DFT results

When the orthorhombic Ag3TaTe2Se2(001) surface (Cmm2) (terminated by half a layer of Ag over 2 Te, from the bulk band edges) is calculated with HSE, the E_vac − E_VBM is 4.74 eV.

When the monoclinic Sc4GeO8(110) surface (C2/m) (8.9 Å film) is calculated with HISS, the E_vac − E_VBM is 7.00 eV.

We ran r²SCAN on the (10-14) facet of rhombohedral MgSnF6 (magnesium hexafluorostannate) (R-3) (terminated by half a layer of F over half a layer of F and MgSnF2, from the bulk band edges) and found that its E_vac − E_VBM is 11.42 eV.

We ran r²SCAN on the cubic ZrRhAs(110) surface (F-43m) (10.7 Å film) and found that its E_vac − E_VBM is 3.85 eV.

When the rhombohedral Rb2HfTe3O12(10-11) surface (R-3m) is calculated with r²SCAN, the E_vac − E_VBM is 4.56 eV.

We ran r2SCAN+rVV10 on the monoclinic KCu3Te2(001) surface (C2/m) and found that its E_vac − E_VBM is 1.85 eV.

When the tetragonal Rb3Mn2Cl7(101) surface (I4/mmm) (terminated by half a layer of Rb over Cl, Rb and Cl, from the bulk band edges) is calculated with HSE, the E_vac − E_VBM is 6.55 eV.

We ran HSE12s on the (110) surface of zinc-blende InP (F-43m) (18.7 Å film) and found that its E_vac − E_VBM is 5.63 eV. When the (110) surface of InP (F-43m) is measured, the surface ionisation energy is 5.69 eV ((110) face, photoelectric threshold).

When the kotoite-type nickel orthoborate(001) surface (terminated by Ni over 2 O, from the bulk band edges) is calculated with r2SCAN+U, the E_vac − E_VBM is 6.11 eV.

We ran r²SCAN on the monoclinic GdTa3O9(100) surface (C2/m) (terminated by 2 Ta over O, from the bulk band edges) and found that its E_vac − E_VBM is 6.54 eV.

When the (100) surface of pyrite-type MnSe2 (Pa-3) (ending in Se over Mn, from the bulk band edges) is calculated with r²SCAN, the E_vac − E_VBM is 4.88 eV.

We ran HSE on the monoclinic Li2SnS3(001) surface (C2/c) (terminated by half a layer of Li over 3 S, from the bulk band edges) and found that its E_vac − E_VBM is 5.06 eV.

When the monoclinic Sr3PdIrO6(110) surface (C2/c) (terminated by Pd over O, from the bulk band edges) is calculated with HSE, the E_vac − E_VBM is 4.42 eV.

We ran rVV10 on a freestanding sheet of orthorhombic VOF3 (vanadium oxytrifluoride) (Cmc2_1) (2 layers) and found that its E_vac − E_VBM is 9.95 eV.

When the monoclinic MgSeO3·2H2O(001) surface (P2_1/c) (terminated by O over OH, from the bulk band edges) is calculated with r²SCAN, the E_vac − E_VBM is 7.45 eV.

When the monoclinic Y2SnSe4(20-1) surface (C2/m) (terminated by Se over Y, from the bulk band edges) is calculated with r2SCAN+rVV10, the E_vac − E_VBM is 4.71 eV.

When the rhombohedral Sr2YSbO6(01-12) surface (R-3) (terminated by O over 2 Sr, from the bulk band edges) is calculated with r²SCAN, the E_vac − E_VBM is 4.65 eV.

When the monoclinic BiAs3Se6(010) surface (P2_1/m) (7.7 Å film) is calculated with DFT-LDA, the E_vac − E_VBM is 5.47 eV.

We ran HSE on the (211) surface of YMoB4 (Pbam) (ending in YMoB4 over YMoB4, from the bulk band edges) and found that its E_vac − E_VBM is 4.36 eV.

When the monoclinic AgGa2Te3I(010) surface (Cm) is calculated with r²SCAN, the E_vac − E_VBM is 5.14 eV.

When the triclinic Ba2PN3(001) surface (P-1) (6.3 Å film) is calculated with HISS+SOC, the E_vac − E_VBM is 1.89 eV.

We ran r2SCAN+rVV10 on the (11-20) surface of Al4P2AsSb (P3m1) (6.0 Å film) and found that its E_vac − E_VBM is 5.43 eV.

We ran GGA-PBEsol on the (100) surface of In2Ga2S5Se (C2) (13.9 Å film) (remark: doubtful: the cells may differ in a second way, such as a distortion that only some of them made, so their differences needn't come from the stated change) and found that its E_vac − E_VBM is 6.04 eV.

When the (010) facet of orthorhombic Cu2GeSe3 (copper germanium selenide) (Cmc2_1) (10.1 Å film) is calculated with GGA-PBEsol, the E_vac − E_VBM is 4.85 eV.

We ran HSE on the tetragonal Zn4BeS5(001) surface (I-4m2) (terminated by half a layer of Be over S, from the bulk band edges) and found that its E_vac − E_VBM is 6.56 eV.

When the monoclinic Sr2CaTeO6(10-1) surface (P2_1/c) (terminated by O over O and O, from the bulk band edges) is calculated with HSE, the E_vac − E_VBM is 7.32 eV.

When the orthorhombic Fr2Te3(110) surface (Cmc2_1) (20.8 Å film) is calculated with r2SCAN+D4, the E_vac − E_VBM is 4.06 eV.

We ran r²SCAN on the (001) facet of orthorhombic PbZrF6 (lead hexafluorozirconate) (Cmme) (terminated by Pb over 4 F, from the bulk band edges) and found that its E_vac − E_VBM is 6.29 eV.

When the rhombohedral TlNi2GeVO7(0001) surface (R-3) is calculated with r2SCAN+U, the E_vac − E_VBM is 5.73 eV.

We ran HSE on the (101) surface of KReO4 (I41/a) (ending in O over O, Re and O, from the bulk band edges) and found that its E_vac − E_VBM is 9.96 eV.

When the monoclinic Cu2Al2Te3S(110) surface (C2) (terminated by Cu over Te, from the bulk band edges) is calculated with r2SCAN+rVV10, the E_vac − E_VBM is 4.90 eV.

When the cubic Tb3Cu3Sb4(100) surface (I-43d) (terminated by half a layer of Tb2Cu2 over 2 Sb, from the bulk band edges) is calculated with HSE (remark: 4f levels left out), the E_vac − E_VBM is 4.08 eV.